{"compound": "Na2PbZnF6", "space_group": "Fm-3m", "method": "DFT-LDA", "atomic volume [A^3/atom]": 15.7}
{"compound": "Cs2Ag2PaSe4", "space_group": "C2/m", "method": "hybrid DFT (HSE06)", "calculated band gap E_g [eV]": 2.01}
{"compound": "C4H10CdCl4F6N2", "space_group": "C2/c", "method": "hybrid DFT (HSE06)", "electronic contribution to the dielectric constant": 2.45, "refractive index": 1.56, "birefringence Δn": 0.056, "normal-incidence reflectivity from ε_∞": 0.048, "electronic part of the polarisability (α_el) [Å³ per formula unit]": 25.0}
{"compound": "Ge4Ni3PtSr2", "space_group": "P-4m2", "method": "DFT (r2SCAN)", "avg. Bader charge (Sr) [e]": 1.37, "avg. Bader charge (Ni) [e]": -0.34, "avg. Bader charge (Pt) [e]": -1.03, "avg. Bader charge (Ge) [e]": -0.17}
{"compound": "Si2N2O glass", "system": "S_N defect, averaged over sites", "method": "hybrid DFT (HSE06)", "remark": "this method missed its lab check in oxides; a learned potential made the glass; only 1 of 6 sites gave a value", "vertical trap level above the valence band edge for q = +2 → +1 [eV]": 1.15, "vertical charge transition level below the CBM, charge +2 to +1 [eV]": 3.63}
{"compound": "BaGe2O7Zr", "space_group": "C2", "system": "temp. 300 K", "method": "DFT (r2SCAN)", "median MFP of heat-carrying phonons [nm]": 16, "median velocity of the phonons responsible for heat conduction [km/s]": 2.7, "κ-weighted median phonon relaxation time [ps]": 4.9}
{"compound": "C6H6CuIN2O", "space_group": "P21/c", "method": "r2SCAN+rVV10", "formation energy from the elements [eV/atom]": -0.19}
{"compound": "FeMoPt6", "space_group": "P4/mmm", "method": "DFT (r2SCAN)", "V_zz at the Mo nucleus [×10²¹ V/m²]": 1.77, "magnitude of e²qQ/h at the Mo site [MHz]": 0.942, "position of the highest-frequency peak in the molybdenum NQR spectrum [MHz]": 0.265, "V_zz at the Fe nucleus [×10²¹ V/m²]": 6.45}
{"compound": "KSTl", "space_group": "P3m1", "method": "DFT (PBEsol)", "formation energy from the elements [eV/atom]": -0.70}
{"compound": "AuBi3O6", "space_group": "P2/m", "system": "(10-1) surface plane, half a plane of Bi termination above 2 O", "method": "DFT (r2SCAN)", "surface energy γ [J/m2]": 0.37}
{"compound": "Ba3Hf2O7", "space_group": "I4/mmm", "system": "Ba on Hf's site", "method": "r2SCAN with HSE06 band edges", "zero-phonon transition energy for electron capture by the q = 0 defect [eV]": 3.38, "classical barrier for nonradiative electron capture in the 0 charge state [eV]": 0.00}
{"compound": "C2H2N4O3", "space_group": "P21/c", "method": "r2SCAN+rVV10", "elastic stiffness constant C11 [GPa]": 70.4, "elastic stiffness constant C12 [GPa]": 16.7, "elastic stiffness constant C13 [GPa]": 7.2, "elastic stiffness constant C22 [GPa]": 23.7, "elastic stiffness constant C23 [GPa]": 19.4, "elastic stiffness constant C33 [GPa]": 28.0}
{"compound": "AsCd4Cu7", "space_group": "Pnnm", "method": "DFT (r2SCAN)", "N_3d(E_F) of Cu in states/(eV·Cu atom)": 0.078, "N_4d(E_F) of Cd in states/(eV·Cd atom)": 0.006, "N_4s(E_F) of As in states/(eV·As atom)": 0.055, "N_4p(E_F) of As in states/(eV·As atom)": 0.25}
{"compound": "stannite-type Cu2SiTe4Zn", "system": "P_Si defect", "method": "r2SCAN+rVV10 with HSE06 band edges", "spectral width of the emission at T = 300 K (e⁻ capture, initial q = +1) [eV]": 0.19}
{"compound": "eta-Cu2OTi4", "system": "double counting: fixed, kelvin: 600", "method": "r2SCAN+DMFT at 600 K with a fixed double counting", "relative DMFT spectral weight of the magnetic ions at the poorer gap edge (taken as 0 for no gap or a gap set by a wide band) [%]": 0.00}
{"compound": "La3PdSn3", "space_group": "C2/m", "method": "DFT (r2SCAN)", "calculated E_g^SOC [eV]": 0.00}
{"compound": "GaSTeTl", "space_group": "P3m1", "method": "r2SCAN+D3(BJ)", "mean density of states in a window of roughly ±0.2 eV centred on E_F [states/eV per atom]": 0.082}
{"compound": "CaMgAu4", "space_group": "C2/m", "method": "DFT (r2SCAN)", "CIE L*": 86, "colour parameter a*": -6, "b* (CIELAB color)": 9, "C* value in CIELAB color space": 11}
{"compound": "NiPt4V3", "space_group": "Pmmm", "method": "DFT (r2SCAN)", "ρλ product along the least favorable axis [×10⁻¹⁶ Ω m²]": 20.3}
{"compound": "thortveitite (O7Sc2Si2)", "space_group": "C2/m", "experiment": "Young's modulus = 229 GPa (beta (type C), ceramic, 300 K, nanoindentation)", "method": "DFT (r2SCAN)", "G [GPa]": 78, "Young modulus [GPa]": 204}
{"compound": "AuBa2Ge3Zn4", "space_group": "P-4m2", "method": "DFT (r2SCAN)", "remark": "metallic, and in good metals electrons carry most of the heat", "transverse wave speed c_T [km/s]": 1.81, "v_m [km/s]": 2.03, "Debye temp. [K]": 216, "theoretical minimum κ_L [W/(m·K)]": 0.51}
{"compound": "InGa3S4", "space_group": "R3m", "system": "at 8 GPa", "method": "r2SCAN+D3(BJ)", "m_e* [m_e]": 0.44}
{"compound": "Se2O2F2", "space_group": "C2", "method": "hybrid DFT (HSE06)", "calculated E_g (direct) [eV]": 2.30, "calculated E_g^SOC [eV]": 2.29}
{"compound": "Br4Hg2InTl", "space_group": "P1", "method": "r2SCAN+rVV10", "In 5s-band center vs. VBM (occupied states) [eV]": -7.12, "In 5p orbital occupancy per atom": 1.5, "Br 4p orbital occupancy per atom": 5.4, "Br 4p-band center vs. VBM (occupied states) [eV]": -2.65}